First-principles data

## BaIrCuAl5 (Imm2)
DFT-r2SCAN results
atomic volume: 19.3 Å³ per atom

## LaNi2Ga (P63/mmc)
PET-OMat-S (machine-learned potential) results
atomic volume: 18.3 Å³ per atom

## Hg2ZnSeTe2 (Imm2), 6 GPa
PET-OMat-S (machine-learned potential) results
atomic volume: 28.7 Å³ per atom

## Ti10CuSb5 (I422)
DFT-r2SCAN results
atomic volume: 17.9 Å³ per atom

## Ni2FeSe3 (P21/m)
r2SCAN+rVV10 results
atomic volume: 17.9 Å³ per atom

## Fe5Ir (C2/m)
MACE-MPA-0 (machine-learned potential) results
atomic volume: 12.5 Å³ per atom

## NbRh (Pmma)
DFT-r2SCAN results
atomic volume: 15.7 Å³ per atom
measured: volume 15.25 Å³/atom (diffraction)

## HfTi3Mo2Pt2 (I4mm), -1.2% biaxial strain in the (110) plane
vdW-DF2 results
atomic volume: 17.3 Å³ per atom